Calculations on S substituting for Br (SBr) in CdI2-type MgBr2 (under -0.5% of biaxial strain in the (0001) plane, 1 in 18) with PBE+D3(BJ) yield a lattice parameter a of 3.795 angstrom, a lattice constant c of 6.228 angstrom, a doped-site bond distance d_avg, averaged over the 3 nearest neighbours of 2.488 angstrom and a volume change per atom of -0.876 %.

Calculations on delta-Al3Ni2 [P-3m1] (+1% uniaxial strain along [0001]) with PBEsol yield a lattice parameter a of 3.996 angstrom, a lattice constant c of 4.908 angstrom, a crystal density of 4.852 g/cm3, an average distance from each atom to its closest neighbor of 2.426 angstrom, a d_min(Ni–first shell) of 2.416 angstrom and a longest Ni–X distance (X = first-shell neighbor) of 2.715 angstrom. Experimentally, unstrained Al3Ni2 (hexagonal, P-3m1) has a = 4.028, c = 4.891 Å and a density of 4.76 g/cm³.

Calculations on GeSiC2 [R3m] with PBEsol yield a lattice parameter a of 3.147 angstrom, a lattice constant c of 16.15 angstrom, a crystal density of 4.486 g/cm3, an average distance from each atom to its closest neighbor of 1.764 angstrom, a d_min(C–first shell) of 1.580 angstrom and a longest C–X distance (X = first-shell neighbor) of 1.580 angstrom.

Calculations on Na2NiInF7 [#74] with PBE+U yield a lattice parameter a of 7.508 angstrom, a lattice parameter b of 10.66 angstrom and a lattice constant c of 7.671 angstrom.

With PBEsol, we obtain for TiSiC2 [#160] (+1% uniaxial strain along [1-100]) a lattice parameter a of 3.190 angstrom, a lattice constant c of 15.95 angstrom, a crystal density of 3.566 g/cm3, an average distance from each atom to its closest neighbor of 1.928 angstrom, a d_min(Si–first shell) of 1.900 angstrom and a longest Si–X distance (X = first-shell neighbor) of 1.930 angstrom.

With r2SCAN, we obtain for InAlN2 [#31] a lattice parameter a of 3.295 angstrom, a lattice parameter b of 5.861 angstrom and a lattice constant c of 5.281 angstrom.

Calculations on VRuSi [#216] with PBEsol yield a lattice parameter a of 5.659 angstrom, a crystal density of 6.600 g/cm3 and an average distance from each atom to its closest neighbor of 2.450 angstrom.

With PBEsol, we obtain for wurtzite ZnO (at 8 GPa) a lattice parameter a of 3.179 angstrom, a lattice constant c of 5.131 angstrom, a crystal density of 6.017 g/cm3, an average distance from each atom to its closest neighbor of 1.938 angstrom, a d_min(Zn–first shell) of 1.938 angstrom and a longest Zn–X distance (X = first-shell neighbor) of 1.944 angstrom. Measurements on ZnO (hexagonal, P63mc) at ambient pressure find a density of 5606 kg/m³ (293 K). Measurements on ZnO (wurtzite, P63mc) at ambient pressure find a = 3.25, c = 5.207 Å (synchrotron powder XRD).

With PBEsol, we obtain for RhCuAl2 [#123] a lattice parameter a of 2.962 angstrom, a lattice constant c of 5.941 angstrom, a crystal density of 7.021 g/cm3 and an average distance from each atom to its closest neighbor of 2.566 angstrom.

With PBE, we obtain for HfZr3N4 [#65] a lattice parameter a of 6.485 angstrom, a lattice parameter b of 9.169 angstrom, a lattice constant c of 3.239 angstrom, a crystal density of 8.762 g/cm3, an average distance from each atom to its closest neighbor of 2.276 angstrom and an avg. distance from N to its 6 NNs of 2.292 angstrom.

With r2SCAN, we obtain for AuInSb [#129] a lattice parameter a of 4.743 angstrom, a lattice constant c of 6.698 angstrom, a crystal density of 9.557 g/cm3 and an average distance from each atom to its closest neighbor of 2.888 angstrom.

With PBEsol, we obtain for NiSi2 [#225] (at 4 GPa) a lattice parameter a of 5.346 angstrom, a crystal density of 4.993 g/cm3, an average distance from each atom to its closest neighbor of 2.315 angstrom, a d_min(Ni–first shell) of 2.315 angstrom, a longest Ni–X distance (X = first-shell neighbor) of 2.315 angstrom and a ΔV/V_0 of -2.354 %. In the lab, NiSi2 (Fm-3m) at ambient pressure shows a = 5.407 Å (bulk) and a density of 4.93 g/cm³.

With PBEsol, we obtain for bcc Li (at 1 GPa) a lattice parameter a of 3.359 angstrom, a crystal density of 0.608 g/cm3, an average distance from each atom to its closest neighbor of 2.909 angstrom, a d_min(Li–first shell) of 2.909 angstrom, a longest Li–X distance (X = first-shell neighbor) of 2.909 angstrom and a ΔV/V_0 of -6.347 %. As measured, Li (Im-3m) at ambient pressure has a = 3.509 Å (298 K, isotopically 7Li). As measured, Li (bc cubic, Im-3m) at ambient pressure has a density of 0.534 g/cm³ (293 K).

Calculations on calcite-type ZnCO3 (at 10 GPa) with PBEsol yield a lattice parameter a of 4.596 angstrom, a lattice constant c of 14.29 angstrom, a crystal density of 4.778 g/cm3, an average distance from each atom to its closest neighbor of 1.437 angstrom, a d_min(Zn–first shell) of 2.051 angstrom and a longest Zn–X distance (X = first-shell neighbor) of 2.051 angstrom. As measured, ZnCO3 (calcite type (smithsonite), R-3c) at ambient pressure has a = 4.653, c = 15.025 Å (299 K, X-ray diffraction). As measured, ZnCO3 (trigonal, R-3c) at ambient pressure has a density of 4398 kg/m³ (298 K).

With PBEsol, we obtain for B3 BeSe (-0.75% uniaxial strain along [111]) a lattice parameter a of 5.126 angstrom, a crystal density of 4.338 g/cm3, an average distance from each atom to its closest neighbor of 2.213 angstrom, a d_min(Be–first shell) of 2.213 angstrom, a longest Be–X distance (X = first-shell neighbor) of 2.222 angstrom and an average lateral strain of 0.131 %. Measurements on unstrained BeSe (sphalerite, F-43m) find a = 5.139 Å (298 K) and a density of 4.315 g/cm³.

Calculations on 2H-AgGaO2 with PBEsol yield a lattice parameter a of 2.986 angstrom, a lattice constant c of 12.37 angstrom, a crystal density of 7.287 g/cm3 and an average distance from each atom to its closest neighbor of 2.019 angstrom.